Computed values

Formula	Symmetry	System	Functional	Remark	Result	measured
antifluorite Mg₂Ge	#225	-	r²SCAN+rVV10	-	mean atomic volume 21.2 Å^3/atom	-
Mg5OSe4	Immm	-	MS2	-	ΔHf -1.46 eV atom⁻¹	-
Zr₂PtCu	#38	-	r2SCAN	-	G 37.9 GPa; modulus of elasticity in tension 105 GPa; Poisson coefficient 0.38; density 9.93 g/cm^3; bulk modulus −V(∂P/∂V) 149 GPa; universal elastic anisotropy (AU) 5.7	-
CeCo₃B₂	#191	-	PBE+D3	-	mean atomic volume 10.7 Å^3/atom	volume = 11.23 Å³/atom (diffraction)
Nb4V2Si5	Ibam	-	r2SCAN	-	mean on-site interatomic force constant (IFC) for Nb 218 N/m; mean on-site interatomic force constant (IFC) for V 217 N/m; mean on-site interatomic force constant (IFC) for Si 190 N/m	-
CuAuAl₂O₄	#187	p-type carriers	r²SCAN+SOC	The undoped crystal's own electrons and holes change the coefficient by 10 μV/K or more up to 10¹⁸ per cm³ at 900 K, and the second set's often at heavier doping and lower temperature too. Those values hang on the gap, and on giving electrons and holes the same relaxation time. r2SCAN usually makes a gap too narrow. HSE06 gives these bands a gap of 2.11 eV	S (300 K, doping 1e+18 cm⁻³) 624 μV/K; S (300 K, doping 1e+19 cm⁻³) 427 μV/K; S (300 K, doping 1e+20 cm⁻³) 236 μV/K; S (300 K, doping 1e+21 cm⁻³) 84 μV/K	-
MnHfF₆	#225	yttrium-on-hafnium substitution, 1 out of 4	r²SCAN50	-	total spin magnetic moment of the cell 19 μ_B; maximum site-projected spin moment 4.714 μ_B	-
Na₂PtH₆	#225	-	r2SCAN	-	high-frequency dielectric constant 3.13; ionic permittivity 3.52; index of refraction (n) 1.77; birefringence 0.000; sub-gap reflectivity R 0.077; electronic polarizability αe 9.50 Å³ per formula unit	-
Rb₄HCl₂Br	#10	-	vdW-DF3-opt1	-	computed Eg^dir 3.708 eV	-
YHfIr	Pnma	-	r2SCAN	-	interband ε2 averaged over 800–2500 nm 28	-
MnFe₃O₅	#63	for T = 600 K	r²SCAN+U	-	frequency at 50% cumulative lattice thermal conductivity for 100 nm grains 100 cm-1; frequency at 90% cumulative lattice thermal conductivity for 100 nm grains 304 cm-1	-
C₄H₈Br₂CuN₂O₄	#15	-	r²SCAN+rVV10	-	number of electrons in occupied 2p states per C atom 2.5; centroid of the occupied C 2p PDOS (E_VBM = 0) -5.78 eV; number of electrons in occupied 2p states per O atom 4.8; centroid of the occupied O 2p PDOS (E_VBM = 0) -4.52 eV; number of electrons in occupied 4p states per Br atom 5.6; centroid of the occupied Br 4p PDOS (E_VBM = 0) -1.26 eV	-
PbZnCoF6	P-31c	-	r²SCAN+U	-	distance to the convex hull 19 meV per atom; density 5.66 g/cm^3; DFT+SOC formation energy -2.455 eV atom⁻¹	-
Ti₃RhPdIn₃	#174	-	r2SCAN	-	modulus of the indium nuclear quadrupole coupling e²Qq/h 167 MHz; highest In NQR frequency 27.5 MHz	-
Rb2CaSe2O8	R-3m	-1.5% biaxial strain in the (0001) plane	HSE06	-	ε⊥ (normal to the (0001) plane) 0.960 %	-
Nb₂Ir₂InSb	#122	(101) slab, half a plane of Ir termination above NbSb	r2SCAN	-	surface energy 2.29 J/m2	-
Cs₂Zn₃S₄	#72	electrons as charge carriers	r²SCAN+SOC	-	(PF/τ)_max (300 K) 5.9 ×10¹⁰ W/(m K² s); (PF/τ)_max (600 K) 19 ×10¹⁰ W/(m K² s); (PF/τ)_max (900 K) 35 ×10¹⁰ W/(m K² s)	-
Sc6GeP2S3	C2/m	-	r2SCAN	-	Sc 3d contribution to N(EF) in states per eV per Sc atom 0.48; Ge 4s contribution to N(EF) in states per eV per Ge atom 0.002; Ge 4p contribution to N(EF) in states per eV per Ge atom 0.13; P 3p contribution to N(EF) in states per eV per P atom 0.059; S 3p contribution to N(EF) in states per eV per S atom 0.055	-
AuGeAs₂	#122	-	r2SCAN	-	interband imaginary permittivity ε″ at 0.5 eV 42; interband imaginary permittivity ε″ at 0.75 eV 14; interband imaginary permittivity ε″ at 1 eV 17; interband imaginary permittivity ε″ at 1.25 eV 14; interband imaginary permittivity ε″ at 1.5 eV 15; interband imaginary permittivity ε″ at 2 eV 9.8	-
TmRu₄B₄	#142	-	r2SCAN	-	real part of the dielectric function at 633 nm 6.6; imaginary part of the relative permittivity at 633 nm 29	-
Pb2UTeO8	P21/c	-	r2SCAN	-	density-of-states mass of conduction electrons 46 mₑ; 300 K effective density of conduction-band states NC 7.9e+21 per cm³; energy offset of the second conduction band from the first 0.00 eV; mh* 1.6 mₑ; m*_DOS,h 1.6 mₑ; effective density of states for holes at T = 300 K 4.9e+19 per cm³	-
D019 Mn₃Ga	#194	-	r2SCAN	-	G 62 GPa; modulus of elasticity in tension 149 GPa	-
Sr₃SeTe₂	#71	(001) slab, slab thickness = 13.8 Å	r2SCAN	-	surface energy 0.61 J/m2	-
ScMg2Ga	P4/mmm	-	r2SCAN	-	ωp 4.98 eV; RMS Fermi velocity 6.39 ×10⁵ m/s; ρλ 13.6 ×10⁻¹⁶ Ω m²; minimum plasma energy ħω_p 4.33 eV; maximum Drude plasma frequency 5.28 eV; resistivity × MFP along the best axis 12.2 ×10⁻¹⁶ Ω m²	-